First-principles data

Formula, Space group, System, Method, Remark, Result, observed
TiNbGa₆, "P4/mmm, tetragonal", -, r²SCAN, -, worst-axis ρ_0λ 31.2 ×10⁻¹⁶ Ω m², -
K₂InPuBr₆, "P2₁/c, monoclinic", -, r²SCAN+U, -, magnetic moment on the plutonium atom 4.81 Bohr magnetons, -
NaLiPuCl6, P-31c, -, r²SCAN+U, -, magnetic moment on the plutonium atom 3.86 Bohr magnetons, -
BiZnInF₆, "P312, trigonal", -, r²SCAN, -, electron effective mass 2.90 m_e, -
AgZr2(PO4)3, R-3c, holes, r²SCAN + SOC, "The holes are so heavy that they may hop rather than move in bands, which the calculation assumes", Seebeck coefficient S at T = 900 K and doping concentration 1e+18 cm⁻³ 800 μV K⁻¹; Seebeck coefficient S at T = 900 K and doping concentration 1e+19 cm⁻³ 601 μV K⁻¹; Seebeck coefficient S at T = 900 K and doping concentration 1e+20 cm⁻³ 402 μV K⁻¹; Seebeck coefficient S at T = 900 K and doping concentration 1e+21 cm⁻³ 202 μV K⁻¹, -
Mg₂HfO₄, "C2/m, monoclinic", -, r²SCAN, without LO-TO splitting, highest Γ-point phonon frequency 735 cm-1, -
TaN(101̄0) [P6̄2m] on Ta₃N₅(001), -, -, r²SCAN+rVV10, -, shortest interatomic distance across the interface 2.00 angstrom, -
K₃Tl₃PbBr₈, "R3̄m, rhombohedral", -, r²SCAN+rVV10, -, calculated smallest direct gap 3.82 eV; calculated band gap with SOC 3.21 eV, -
MgTl₂CdF₆, "P4/mmm, tetragonal", at 3 GPa, GAM, doubtful, hole effective mass (harmonic mean over directions) 1.236 m_e, -
Be₁₃Si₃B₆C₂, "P1, triclinic", -, r²SCAN, -, bulk modulus B 171 GPa, -
PbZnSe2, Pmc21, -, r²SCAN, -, volume 30.0 A^3/atom, -
Pb₄SBr₆, "Cm, monoclinic", -, r²SCAN+rVV10, -, EFG tensor eigenvalue V_zz for S -8.56 ×10²¹ V/m²; S quadrupolar asymmetry parameter η_Q 0.29; magnitude of e²qQ/h at the S site 14.4 MHz; highest S NQR frequency 7.28 MHz, -
Mo₂Ni₃Pt₄, "C2/m, monoclinic", -, r²SCAN, -, minimum Mo–Ni interatomic distance 2.56 angstrom; minimum Ni–Pt interatomic distance 2.58 angstrom; minimum Pt–Pt interatomic distance 2.67 angstrom, -
ScRh3, Pm-3m, -, PBE, -, E_form -0.60 eV atom⁻¹, formation enthalpy -0.536 eV per atom (by direct synthesis calorimetry)
KGaOTe, "Pmm2, orthorhombic", -, PBEsol+D3(BJ), -, E_form -1.04 eV atom⁻¹, -
(001)-oriented perovskite YCrO₃ surface, -, "O-terminated, with 2 O and Y beneath", r²SCAN+U, -, E_CBM − E_SS (lowest unoccupied surface state) 0.84 eV; direction-averaged surface stress (tensile positive) 3.9 N/m, -